Computed values

PtSi3P2 in P1; r²SCAN+rVV10; volume 17.0 Å³ per atom
tetragonal Zr$_{2}$Al in I4/mmm; GGA-PBE; volume 20.8 Å³ per atom
KNaZnPb in Pmmn; r²SCAN+rVV10; volume 31.1 Å³ per atom
triclinic VB$_{3}$O$_{7}$ in P1; r²SCAN; volume 12.2 Å³ per atom
tetragonal RbCaSb in P4/nmm; HSE; volume 41.3 Å³ per atom
silver (Ag); GGA-PBE; volume 17.8 Å³ per atom [measured: volume = 17.05 Å³/atom (293 K, diffraction)]
hexagonal potassium disilicate (K$_{2}$Si$_{2}$O$_{5}$) in P6$_{3}$; r²SCAN+rVV10; volume 16.6 Å³ per atom [measured: K2Si2O5 (Cc): volume = 15.15 Å³/atom (150 K, diffraction)]
cubic carbon (C) in Fd$\bar{3}$m; r²SCAN; volume 5.6 Å³ per atom [measured: volume = 5.67 Å³/atom (diffraction)]
orthorhombic BaHfTeSe$_{2}$ in Pnma; r²SCAN+rVV10; volume 29.6 Å³ per atom
rhombohedral ZnBeS$_{2}$ in R3m; r²SCAN+rVV10; volume 16.9 Å³ per atom
TiAl2 in I4/mmm; GGA-PBEsol; volume 15.9 Å³ per atom [measured: TiAl2 (Cmmm): volume = 16.09 Å³/atom (diffraction)]
trigonal SrCa$_{2}$P$_{2}$ in P$\bar{3}$m1; r²SCANh; volume 28.6 Å³ per atom
wurtzite indium arsenide in P6$_{3}$mc; GGA-PBEsol; volume 28.2 Å³ per atom [measured: InAs (F-43m): volume = 27.79 Å³/atom (diffraction)]
monoclinic RuP$_{8}$ in C2/m; r²SCAN; volume 17.8 Å³ per atom
aluminum arsenide (AlAs), under an applied pressure of 8 GPa; GFN1-xTB (tight binding); volume 19.8 Å³ per atom [measured: AlAs (F-43m) at ambient pressure: volume = 22.67 Å³/atom (diffraction)]
monoclinic thorium dicarbide; r²SCAN+rVV10; volume 15.5 Å³ per atom [measured: volume = 14.69 Å³/atom (diffraction)]